Formula, Space group, System, Method, Result, experiment
Ir4Ga3Al, P4/mmm, -, r²SCAN, Ir 5d projected DOS at the Fermi level (states/eV per Ir atom) 0.35; Ga 4s projected DOS at the Fermi level (states/eV per Ga atom) 0.046; Ga 4p projected DOS at the Fermi level (states/eV per Ga atom) 0.078; Al 3p projected DOS at the Fermi level (states/eV per Al atom) 0.065, -
B2 YbMg, -, -, r²SCAN, Yb 5d projected DOS at the Fermi level (states/eV per Yb atom) 1.00; Yb 4f projected DOS at the Fermi level (states/eV per Yb atom) 0.87, -
tin vanadium bromide (SnVBr4), "P2/m, No. 10", -, r2SCAN+U+rVV10 shifted to the HSE06 gap, static refractive index n(0) 2.17; electronic dielectric constant 4.72; 589 nm refractive index 2.28; long-wavelength refractive-index anisotropy 0.150; Δn(589 nm) 0.169; photon energy hν at the 1 per micron onset of direct absorption 3.05 eV, -
Ag4Sb3S8, "R-3m, No. 166", -, r²SCAN, interband part of Im ε(ω) at a photon energy of 3 eV 8.4; interband part of Im ε(ω) at a photon energy of 5 eV 10, -
Pt3Sn intermetallic, "P63/mmc, No. 194", at the lattice parameters of Ni3Sn, HSE, calculated band gap 0.00 eV, -
titanium nitride (Ti3N2), "R-3c, No. 167", (11-20) surface plane, r²SCAN, workfunction 3.36 eV, -
CoTi2S4, Fd-3m, -, r²SCAN, real part of the relative permittivity at 633 nm 5.2; imaginary dielectric function ε_2(633 nm) 6.6, -
C18H16, "P21/c, No. 14", -, r2SCAN+rVV10 shifted to the HSE06 gap, static refractive index n(0) 2.18; electronic dielectric constant 4.76; long-wavelength refractive-index anisotropy 1.284; Δn(589 nm) 2.699; photon energy hν at the 1 per micron onset of direct absorption 2.43 eV, -
Bi2Te3-type diindium tritelluride, -, uniaxially strained by +1.5% along [11-20], rVV10, density of electronic states g(E) within roughly 0.2 eV on either side of the Fermi level 0.316 states/eV per atom; elastic strain energy 1.059 meV/atom; applied uniaxial stress (σ > 0 for tension) 0.685 GPa, -
La3Mg3Pt2In, P-62m, -, r²SCAN, free-carrier plasma energy without interband screening 3.13 eV; minimum Drude plasma frequency over polarization directions 2.21 eV; lowest plasmon excitation energy 12.08 eV; LSPR quality factor −ε′/ε″ (λ = 633 nm) 0.46; percentage of solar radiation absorbed by an opaque slab 39 %; luminous transmittance of a 10 nm thick film 28 %, -
PSe3Cl, "P21, No. 4", -, r2SCAN+rVV10, [101]-direction electron mass 0.45 m_e; effective electron mass in the b direction 1.1 m_e; [10−1]-direction electron mass 2.3 m_e, -
KYbW (KYbW2O8), "C2/c, No. 15", -, vdW-DF3-opt2, formation energy from the elements -2.60 eV per atom, -
MgNiFe4O8, R3m, -, r2SCAN+U, calculated band gap 1.78 eV, "MgNiFe4O8 (alloy, Fd-3m): band gap = 1.92 eV (nanostructure, UV-visible spectroscopy)"
magnesium iridium zinc silicide (MgIrZnSi), "P-6m2, No. 187", -, r²SCAN, intensity reflection coefficient at 450 nm 44 %; intensity reflection coefficient at 550 nm 48 %; intensity reflection coefficient at 633 nm 45 %; intensity reflection coefficient at 650 nm 45 %, -
rubidium bismuth copper sulfide (Rb3Bi5Cu2S10), "Pnnm, No. 58", -, r2SCAN+rVV10, 44 component of the elastic stiffness tensor in Voigt notation 17.7 GPa; 55 component of the elastic stiffness tensor in Voigt notation 28.7 GPa; 66 component of the elastic stiffness tensor in Voigt notation 16.5 GPa, -
BaCeCuSeS2, "Cmcm, No. 63", -, r2SCAN+rVV10, effective mass of electrons along the crystallographic a axis 0.47 m_e; effective electron mass in the b direction 1.1 m_e; effective electron mass in the c direction 1.1 m_e, -